First-principles data

Crystal  Symmetry  Case  experiment  Method  Remark  Result
C12H12N6O4  P-1  -  -  r²SCAN+rVV10  -  elastic constant (C24) 3.6 GPa; elastic constant (C25) 0.5 GPa; elastic constant (C26) -2.7 GPa; elastic constant (C34) 1.8 GPa; elastic constant (C35) 6.6 GPa; elastic constant (C36) -0.3 GPa
indium monoselenide  I4/mmm  -  -  HSE06+SOC  -  undoped Seebeck coefficient (300 K) -13 μV/K; undoped Seebeck coefficient (600 K) -32 μV/K; undoped Seebeck coefficient (900 K) -42 μV/K
ordered Ga0.75Al0.25N  Pmn21  (120)-oriented surface  -  r2SCAN  -  surface energy 2.05 J/m2
ThCu2K2S4  C2/m  -  -  r²SCAN+rVV10  -  formation energy -1.43 eV/atom
C15 ZrMo2  Fd-3m  -  bulk modulus 200.4 GPa (longitudinal and transverse sound velocities)  r²SCAN+D3  -  bulk modulus 201 GPa
Lu4Se5S  Pm  -  -  LMBJ  -  mean electron effective mass 0.70 m_e
galena (lead sulphide)  Fm-3m  Pb self-interstitial, defect formation energy minimized over growth conditions  -  r²SCAN+rVV10 with HSE06 band edges  further charges may be stable  formation energy with Fermi level in mid gap 2.20 eV
Ti3Te2Se  R32  -  -  PBEsol  -  lowest optical phonon at the zone centre (negative if imaginary) 126.5 cm⁻¹
C32H36N2  P-1  -  -  r²SCAN+rVV10  -  energy above hull 137 meV/atom; cohesive energy 4.90 eV/atom; density 1.27 g/cm³
quartz (silicon dioxide)  P3221  C-for-Si substitution neighboring a B-for-Si substitution  -  r2SCAN  the host may rearrange around B_Si–C_Si(+1)  binding energy (positive if they attract) (B_Si(0) + C_Si(+1) → B_Si–C_Si(+1)) 0.96 eV
CoO2H  R-3m  holes  -  HSE06+SOC  -  Seebeck coefficient at 300 K (doping 1e+18 per cm³) 750 μV/K; Seebeck coefficient at 300 K (doping 1e+19 per cm³) 552 μV/K; Seebeck coefficient at 300 K (doping 1e+20 per cm³) 353 μV/K; Seebeck coefficient at 300 K (doping 1e+21 per cm³) 157 μV/K
Zn2Cd3STe4  R3m  -  -  Stillinger-Weber (force field)  -  elastic constant C44 20.16 GPa; Poisson's ratio (Hill average) 0.312; longitudinal speed of sound in a polycrystal 3.700 km/s; transverse speed of sound in a polycrystal 1.933 km/s; elastic Debye temperature 208.3 K
Ga2BaSe4  I422  -  -  HSE06  -  calculated least direct gap 3.11 eV; calculated band gap with spin-orbit coupling 2.68 eV; calculated least direct gap with spin-orbit coupling 3.10 eV
VMn2O5  C2/c  600 K  -  r²SCAN+U  -  cubic forces at classical thermal displacements percent of harmonic 22; four phonon percent of heat carrying phonons scattering 20; tunnelling percent of conductivity 39
amorphous silicon-nitrogen-oxygen (53 at.% Si, 39 at.% N and 8 at.% O, ρ = 2.537 g/cm³)  -  -  -  r²SCAN with HSE06's shift  a learned potential made the glass; this method failed a lab check: refractive index  refractive index at 633 nm 2.629
SnIn2Pd3Y3  Amm2  -  -  r2SCAN  -  electrons per atom (filled shells, Y 4d) 2.0; band centre from the Fermi level (filled shells, Y 4d) -2.27 eV; electrons per atom (filled shells, Pd 4d) 9.3; band centre from the Fermi level (filled shells, Pd 4d) -3.38 eV; electrons per atom (filled shells, In 5s) 1.1; band centre from the Fermi level (filled shells, In 5s) -5.82 eV